DFT results

Formula; Symmetry; System; lab value; Theory; Volume per atom [Å³/atom]
FeInZrSe3; Cmcm; -; -; r2SCAN; 24
Rh; #63; -; Rh (Fm-3m): volume = 13.75 Å³/atom (diffraction); r2SCAN; 14
Ni₁₃Ga₉; #12; -; volume = 12.32 Å³/atom (diffraction); r2SCAN; 12
ScMgZnAl; #47; -; -; r2SCAN; 18
AgTlTe; #62; +1.6% biaxial strain in the (001) plane; unstrained AgTlTe (Pnma): volume = 27.44 Å³/atom (diffraction); PBEsol; 27
Ti₂Si; #189; -; -; r2SCAN; 16
Ta₂CAs₂; #164; -; -; r2SCAN; 17
InGaO₂; #166; -; -; r2SCAN; 13
Zn8Al8BiAs7S8; Cm; -; -; r²SCANh; 22
Cs2NaAs7; P21/c; -; volume = 32.60 Å³/atom (200 K, diffraction); r²SCAN+rVV10; 32
Bi₂MoO₅; #1; -; -; r²SCAN+rVV10; 15
In₃GaAlN₅; #8; -; -; PBE0; 13